First-principles data

[r²SCAN] cubic InCa6O8 (Fm-3m): volume = 14 Å³/atom
[r²SCAN] PdAgZn3 (P21/m): volume = 15 Å³/atom
[r2SCAN+SOC] tetragonal RuTiHfN3 (I4mm): volume = 10 Å³/atom
[r²SCAN] tetragonal In2Pt9V (P4/mmm): volume = 16 Å³/atom
[r²SCAN] cubic Cr4GaSe8 (F-43m): volume = 22 Å³/atom
[r²SCAN] monoclinic Ir3Rb2CsS6 (Cm): volume = 22 Å³/atom
[MS1] trigonal Al6P2As3Sb (P3m1): volume = 23 Å³/atom
[r2SCAN+rVV10] monoclinic NbSrRbSe4 (P2_1/m): volume = 32 Å³/atom
[r²SCAN] rhombohedral Fe9Nb2Zr (R-3m): volume = 14 Å³/atom
[r²SCAN] tetragonal SnZn2Ag9 (P4/mmm): volume = 17 Å³/atom
[PET-OMAD-S (machine-learned potential)] hexagonal Cu2TaAg (P-6m2): volume = 15 Å³/atom
[r²SCAN] orthorhombic SnHgSe (Cmme), 6 GPa: volume = 24 Å³/atom
[r²SCAN] orthorhombic Nb2CaO5 (Pmmn): volume = 14 Å³/atom
[GGA-PBEsol] cubic NiIrSrBaO6 (F-43m): volume = 12 Å³/atom
[Stillinger-Weber (force field)] wurtzite GaN (P63mc), +2.4% uniaxial strain along [1-100]: volume = 12 Å³/atom [measured: unstrained GaN (P63mc): volume 11.52 Å³/atom (diffraction)]
[r²SCAN] tetragonal AgCuSrAs2 (P4/nmm): volume = 21 Å³/atom
[r2SCAN+U] hexagonal ScFeZn2O5 (P6_3/mmc): volume = 12 Å³/atom
[PET-OMat-S (machine-learned potential)] η-Mn3N2 (I4/mmm): volume = 10 Å³/atom
[SevenNet-0+D3(BJ) (machine-learned potential)] orthorhombic Ga4GeSb2Te (Fmm2), chemically ordered, Fmm2: volume = 28 Å³/atom
[r²SCAN] tetragonal PdNiO (P4/mmm): volume = 12 Å³/atom
[MACE-MPA-0 (machine-learned potential)] tetragonal Cu2AgScF8 (I-4), (001)-plane biaxial strain: +3.6%: volume = 13 Å³/atom
[HSEsol] orthorhombic ZnSiAsP (I2_12_12_1): volume = 20 Å³/atom
[HSE] orthorhombic NiIr2La2 (Immm), (001)-plane biaxial strain: +3%: volume = 22 Å³/atom
[AM05] tetragonal SrLiNaSiO4 (I-4), (001)-plane biaxial strain: -2%: volume = 12 Å³/atom
[LDA] tetragonal NbNa2CsSe4 (I-42m): volume = 30 Å³/atom
[r²SCAN] YbFe6Ge6 (P6/mmm): volume = 14 Å³/atom
[HSE] tetragonal InPdCa2 (P4/mmm): volume = 26 Å³/atom
[r2SCANh] monoclinic Zn16Mg7PbS24 (Pm): volume = 21 Å³/atom
[r²SCAN] orthorhombic Fe6MnGe6 (Immm): volume = 14 Å³/atom
[r2SCAN+rVV10] cubic PbRhTiLi (F-43m), 10 GPa: volume = 15 Å³/atom
[r2SCAN+rVV10] cubic Sb2O3 (Fd-3m): volume = 17 Å³/atom [measured: volume 17.34 Å³/atom (diffraction)]
[HSE] rhombohedral Zn4CdS3Te2 (R3m), (11-20)-plane biaxial strain: -0.75%: volume = 24 Å³/atom